First-principles data

With r2SCAN with HSE06 band edges, we obtain for Ni_Mg in orthorhombic Mg2VN3 (No. 36) (growth conditions giving the lowest defect formation energy) (remark: further charges may be stable) a defect formation enthalpy with the Fermi energy at midgap of 2.01 eV.
With r2SCAN with the coupling to phonons, we obtain for rhombohedral HfZr3N4 (No. 166) an electronic specific heat coefficient γ calculated with r2SCAN of 10.86 mJ/(mol K²).
Calculations on Al_i in triclinic K3AlP2 (No. 2) (growth conditions giving the lowest defect formation energy) with r2SCAN+rVV10 with HSE06 band edges yield a formation energy E_f of the defect with charge +1 for a Fermi level at the top of the valence band of 1.05 eV.
Calculations on monoclinic Cs2Pu3O6 (No. 12) with r2SCAN+U yield a magnetization of 0.70 T.
With LAK, we obtain for orthorhombic Hf2BiSb3 (No. 42) an electronic density of states near the Fermi level (within about 0.2 eV) of 0.236 states/eV per atom.
Calculations on tetragonal MgTaRh2 (No. 139) with r2SCAN meta-GGA yield an electronic density of states near the Fermi level (within about 0.2 eV) of 0.344 states/eV per atom, a Fermi-surface average of v_F of 5.681 10⁵ m/s, an intraband plasma frequency ω_p (isotropic average) of 4.490 eV, a bare in-plane plasma frequency ω_p,ab of 2.127 eV, an intraband plasma energy for polarisation parallel to the c axis of 7.172 eV and a bulk resistivity × MFP, directional mean of 14.85 10⁻¹⁶ Ω m².
Calculations on Ga4As3P (P-43m) with HSE06 hybrid DFT yield a calculated lowest direct band-gap energy E_dir of 1.646 eV. Measurements on Ga4As3P (alloy, F-43m) find a band gap of 1.72 eV (film, photoluminescence).
Calculations on hexagonal tantalum disilicide (for T = 300 K) with r2SCAN meta-GGA (remark: metallic, and in good metals electrons carry most of the heat; the lattice part leaves out scattering by electrons, so may be too high) yield an electronic part of the thermal conductivity at 300 K derived from the electrical resistivity via the W–F law of 25 W/mK, a lattice thermal conductivity κ_L in the a direction of 18 W/mK, a lattice contribution to the b-axis thermal conductivity of 18 W/mK and a lattice thermal conductivity along the c axis of 24 W/mK. When it is measured, the thermal conductivity is 0.38 W/(cm K) (hexagonal) and the thermal conductivity is 22 W/(m K) (298 K).